DFT results

C6H8Li2O10S2 (space group P-1) | r2SCAN+rVV10 | per-atom electron population of the occupied H(1s) states 0.4 | VBM-referenced center of mass of the occupied H 1s partial DOS -7.15 eV | per-atom electron population of the occupied C(2p) states 2.8 | VBM-referenced center of mass of the occupied C 2p partial DOS -5.08 eV | per-atom electron population of the occupied O(2p) states 4.9 | VBM-referenced center of mass of the occupied O 2p partial DOS -4.06 eV
SbF3 (antimony trifluoride) (space group Ama2) | PBE0 | atomic volume 18 Å^3/atom; vs experimental value: volume = 16.76 Å³/atom (diffraction)
HgZn4Te5 (space group I-4m2), under an applied pressure of 6 GPa | r2SCAN | lowest zone-centre optic mode frequency (negative when imaginary) 10.38 cm-1
CePaO4 (space group I4_1/amd) | r2SCAN | N(E_F) 0.32 per eV per atom
Ba2YbSbO6 (space group Fm-3m), temperature: 600 K | r2SCAN | 50% thermal conductivity accumulation frequency 73 cm-1 | 90% thermal conductivity accumulation frequency 181 cm-1
Sr3Pt4Zn4 (space group Immm) | r2SCAN | spectral width of the hyperbolic regime 0.00 eV | mean interband ε″ (800–2500 nm) 29
Sb4Se3S3 (space group Pmc2_1), F_S center, Wyckoff site 2b, x = 0.5, y = 0.45, z = 0.27 | r2SCAN+rVV10 with HSE06 band edges | trap level E_t − E_v (-/+) 1.25 eV | trap depth E_c − E_t (-/+) 0.24 eV
PbFeO(BO3) (space group Pnma) | r2SCAN+U | one-dimensional r.m.s. amplitude of vibration of lead atoms at 298 K 0.094 Å | one-dimensional r.m.s. amplitude of vibration of iron atoms at 298 K 0.081 Å | one-dimensional r.m.s. amplitude of vibration of boron atoms at 298 K 0.084 Å | one-dimensional r.m.s. amplitude of vibration of oxygen atoms at 298 K 0.095 Å
film of AlN (10-10) [P6_3mc] on Ca3BN3 (110) [P4/mmm], fit 2 | r2SCAN+rVV10 with HSE06 band edges | valence band offset (AlN relative to Ca3BN3) -2.27 eV | conduction band offset (AlN relative to Ca3BN3) 2.09 eV
BaCaCrF7 (space group P2/c), temperature: 300 K | r2SCAN+U | lattice contribution to the thermal conductivity along a within one grain of size 100 nm 1.3 W m-1 K-1 | κ_L ∥ b (within one 100 nm grain) 1.2 W m-1 K-1 | intragranular κ_lat along the c axis (grain size 100 nm) 1.0 W m-1 K-1
CdGaSbTe (space group R3m), (11-20) surface, 8.8 Å film | WC | conduction band minimum below the vacuum level 3.9 eV
LaCu2O4 (space group C2/c), temperature: 600 K | r2SCAN | phononic part of the thermal conductivity 5.7 W m-1 K-1 | lattice thermal conductivity κ_pure of isotopically pure material 5.7 W m-1 K-1 | polycrystalline lattice thermal conductivity (100 nm grain size) 4.1 W m-1 K-1 | lattice thermal diffusivity α_L 1.8 mm²/s | isochoric volumetric heat capacity 3.24 MJ/(m³ K) | heat-capacity-weighted relative anharmonic linewidth (% of phonon frequency) 2.6
BaCa3MgTe5 (space group Cm) | PET-OMAD-S+D3(BJ) (machine-learned potential) | lowest zone-centre optic mode frequency (negative when imaginary) 51.88 cm-1
BeZn5SSe5 (space group Pm) | r2SCAN (remark: without LO-TO splitting) | ω_max(Γ) 473 cm-1
Zn2OSe (space group P3m1), under an applied pressure of 1 GPa | LDA | lowest zone-centre optic mode frequency (negative when imaginary) 50.59 cm-1
La4Os6O19 (space group I23) | PBEsol | atomic volume 13 Å^3/atom; vs experimental value: volume = 12.78 Å³/atom (diffraction)
Ba2BiInS5 (space group Cmc2_1) | B3LYP | formation energy per atom -1.4 eV per atom
Mn2VSe6 (space group C2/m) | r2SCAN+rVV10 | product of resistivity and electron mean free path along the least favourable axis 118 ×10⁻¹⁶ Ω m² | spin polarisation of the current 34 %
Zr2Fe2Al (space group Cmmm) | r2SCAN (remark: metallic, and in good metals electrons carry most of the heat) | K/μ 2.14 | longitudinal speed of sound 5.55 km/s | S-wave velocity V_S 2.98 km/s | average sound velocity 3.32 km/s | Debye temperature 384 K | κ_min 0.96 W m-1 K-1
LaCoPO (lanthanum cobalt oxyphosphide) (space group P4/nmm) | HSE06 | computed VBM–CBM gap 0.0 eV; vs experimental value: band gap = 0 eV (metallic, no gap)
Y3Au3Sb4 (space group I-43d), Sn_Sb center, at the chemical potential limit most favorable to the defect | r2SCAN with HSE06 band edges (remark: further charges may be stable) | midgap formation energy 0.40 eV
Cs2Li2PuS4 (space group C2/m) | r2SCAN+rVV10 | per-atom electron population of the occupied Cs(5p) states 5.9 | VBM-referenced center of mass of the occupied Cs 5p partial DOS -8.16 eV | per-atom electron population of the occupied Pu(6d) states 2.4 | per-atom electron population of the occupied Pu(5f) states 5.0 | VBM-referenced center of mass of the occupied Pu 5f partial DOS -1.20 eV | per-atom electron population of the occupied S(3p) states 4.9
K3NaTl4Br8 (space group R-3m) | r2SCAN+rVV10 | atomic volume 34 Å^3/atom
C6H5NO5S (space group P-1) | r2SCAN+rVV10 | electron DOS effective mass 13 m_e | N_C (300 K) 1.1e+21 cm^-3 | splitting between the lowest and second-lowest conduction bands 0.15 eV | effective mass of a hole (m*_h) 25 m_e | effective hole mass for density of states calculations 20 m_e | hole effective density of states (Nv) at 300 K 2.2e+21 cm^-3
BaCu2Sb2 (space group I4/mmm), neutral Vac_Ba center, lattice site 4e, (x, y, z) = (0, 0, 0.33), at the Ba-rich chemical potential | r2SCAN | unrelaxed E_form 3.88 eV | change in net magnetic moment 0.0 μ_B
CuMg5O6 (space group C2), temperature: 300 | Boltzmann equation in PET-OMat, on a structure that the potential relaxed and DFT didn't (remark: without scattering by spins) | isotropic average of the lattice thermal conductivity κ_l at 300 K from MLP-based BTE calculations 10.39 W m-1 K-1 | average isotopically pure lattice thermal conductivity at 300 K (BTE, machine-learning potential) 10.93 W m-1 K-1
La2Pd3Al2 (space group Cmcm) | r2SCAN | shortest Pd–Al bond length 2.60 Å | shortest La–Pd bond length 2.97 Å
Sr2InGe (space group P2_1/m) | r2SCAN | unscreened plasma frequency 2.02 eV | rms electron group velocity at E_F 3.26 ×10⁵ m/s | interconnect figure of merit ρλ 42.1 ×10⁻¹⁶ Ω m² | lowest plasma frequency ω_p 1.10 eV | plasma frequency along the direction where it is highest 2.68 eV | ρ_0λ along the best axis 26.3 ×10⁻¹⁶ Ω m²
BaCu2CrS4 (space group I222) | r2SCAN + spin-orbit coupling | orbital magnetic moment of chromium with spins along the b axis -0.021 μ_B
CrSbO4 (chromium antimonate) (space group Cmmm), temperature: 300 K | r2SCAN+U | median speed of the phonons responsible for heat conduction along the easiest heat-flow direction 3.8 km/s | median lifetime of heat-carrying phonons along the direction of highest thermal conductivity 16 ps
Fe3GaAs (space group P-6m2) | r2SCAN + spin-orbit coupling | orbital moment per As atom (M ∥ a) 0.002 μ_B
Ba2Sr3InAl5 (space group P-6m2) | r2SCAN | imaginary part of the interband dielectric function at 0.5 eV 41 | imaginary part of the interband dielectric function at 0.75 eV 25 | imaginary part of the interband dielectric function at 1 eV 31 | imaginary part of the interband dielectric function at 1.25 eV 25 | imaginary part of the interband dielectric function at 1.5 eV 18 | imaginary part of the interband dielectric function at 2 eV 16